DFT results

Crystal  Space group  Method  Result  experimental value
Sc2InH2  I4/mmm  PBEsol  phonon-limited resistivity along the most conductive direction at 300 K 15.68 μΩ-cm; resistivity anisotropy ρ_max/ρ_min 3.48; ρph(77 K) from Ziman's resistivity formula 3.41 μΩ-cm; temperature coefficient of resistivity (TCR) due to electron-phonon scattering at 300 K 0.376 % per K; Drude transport lifetime τtr at T = 300 K 18.5 fs; DFT-PBEsol intraband plasma frequency 3.59 eV  -
CaY3H6  R-3m  r2SCAN  formation energy per atom -0.67 eV per atom  -
ThCr2Si2-type LaCo2Si2  I4/mmm  LDA  cell volume per atom 15.2 Å3/atom  volume = 16.27 Å³/atom (diffraction)
Ni9O10  Pmmm  r2SCAN+U  ρ_calc 6.40 g/cc; electronic DOS g(EF) 0.443 per eV per atom  -